First-principles data

With DFT (r2SCAN), we obtain for B33 nitinol (TiNi) in Cmcm a heat capacity at 50 K and constant volume of 8.8 J/(mol K), a heat capacity at 100 K and constant volume of 27.2 J/(mol K), a heat capacity at 200 K and constant volume of 42.0 J/(mol K), a heat capacity at 298 K and constant volume of 46.0 J/(mol K), a heat capacity at 600 K and constant volume of 49.0 J/(mol K) and a heat capacity at 1000 K and constant volume of 49.6 J/(mol K). In the lab, TiNi (phase not stated) shows a heat capacity of 49 J/(mol K). With r2SCAN with the coupling to phonons, we obtain for scandium monosulfide (ScS) in P63/mmc (spin-orbit: if heavy) a r2SCAN electronic specific heat coefficient γ, including any spin-orbit correction of 3.95 mJ/(mol K²). Measurements on ScS (Fm-3m) find a Sommerfeld coefficient of 5.16 mJ/(mol K²) (below 9 K, from the specific heat, on a polycrystal).